DFT results

Task: estimate the hybrid DFT (HSE06) result for CaMg2Sb2 (P-3m1).
Answer: calculated smallest valence-to-conduction band separation at the same k-point 2.06 eV

Q: What does DFT-LDA give for K₃Cl₂I (P6̄m2, no. 187) (at a pressure of 4 GPa)?
A: The ε_s is 4.

Task: estimate the DFT (r2SCAN) result for LaBiNb₂O₈ (C2, no. 5).
Answer: piezoelectric d coefficient for hydrostatic loading 4.4 pC/N, minimum principal strain per unit electric field along the polar axis -36.4 pC/N, max. piezoelectric shear coefficient d_shear 77.8 pC/N and k²_max (thickness-shear mode) 28.0 %

Task: estimate the Boltzmann equation in PET-OMat, on a structure that the potential relaxed and DFT didn't result for BaPr2Zn4S8 (P2/m) (temperature: 300).
Answer: coherence fraction κ_C/κ_L at 300 K (MLIP, BTE) 13 %, proportion of heat-carrying phonon scattering due to 4-phonon interactions at 300 K (Peierls-Boltzmann equation, machine-learning force field) 9 % and phonon mean free path at 50% cumulative lattice thermal conductivity at 300 K (BTE, machine-learning potential) 15.5 nm

Task: estimate the DFT (r2SCAN) result for Eu₄Se₃F₄ (Amm2, no. 38) (remark: the magnetic order is undecided).
Answer: largest atomic magnetic moment 6.64 Bohr magnetons, volume magnetization μ_0M 0.00 T, absolute value of the spin polarization at E_F 0.0 % and E(lowest non-FM order) − E(FM) -2 meV per magnetic atom

Task: estimate the DFT (r2SCAN) result for LiYF4 (P4/nbm).
Answer: calculated band gap 8.2 eV
As measured, LiYF4 (scheelite, I41/a) has a band gap of 10.3 eV (single crystal).

Q: What does PBEsol with the coupling to phonons give for Zr₂Sn (P4/nmm, no. 129)?
A: The Sommerfeld constant γ is 6.56 mJ/(mol K²).

Task: estimate the PBE0 result for K8SnPbI12 (P2/m).
Answer: calculated band gap 4.0 eV

Q: What does CHGNet 0.3.0 (machine-learned potential) give for alpha-Pt₂Si (uniaxial [100] strain of +1.5%)?
A: The V/N is 16 A^3/atom.
In experiments on unstrained Pt2Si (I4/mmm), the volume is 15.49 Å³/atom (diffraction).

Q: What does r2SCAN, static, by perturbation theory give for GaGeVO6 (C2)?
A: The powder-averaged static SHG coefficient is 2.67 pm/V and the largest static nonlinear optical coefficient d for parallel polarisations is 4.37 pm/V.

Task: estimate the DFT (r2SCAN) result for Cs₂RhH₅ (Cmcm, no. 63).
Answer: crystal density 3.38 g/cm³ and cohesive energy 2.56 eV atom⁻¹

Task: estimate the DFT (PBEsol) result for B₆P (R3̄m, no. 166) (biaxially strained by +1.2% in the (0001) plane).
Answer: calculated lowest direct band-gap energy E_dir 2.371 eV

Task: estimate the DFT (r2SCAN) result for Na4Ca(CN2)3 (Im-3m).
Answer: E_f -0.7 eV atom⁻¹

Task: estimate the PBEsol+DMFT at 600 K result for MnB₂O₄ (Ama2, no. 40) (double counting: following, kelvin: 600).
Answer: magnetic-ion contribution to the states at the poorer edge of the DMFT gap (0 if there is no gap or a wide band sets it) 0.0 % and DMFT average long-lived local moment per Mn atom 4.9 Bohr magnetons

Q: What does derived from G0W0 with the Bethe-Salpeter equation (from r2SCAN) give for MgZr₂N₂Cl₄ (P3̄m1, no. 164)?
A: The calculated absolute difference between the optical band gap and 4.4 eV is 1.63 eV.

Task: estimate the r2SCANh result for BaCa₂Bi₂ (P3̄m1, no. 164).
Answer: E_f -1.2 eV atom⁻¹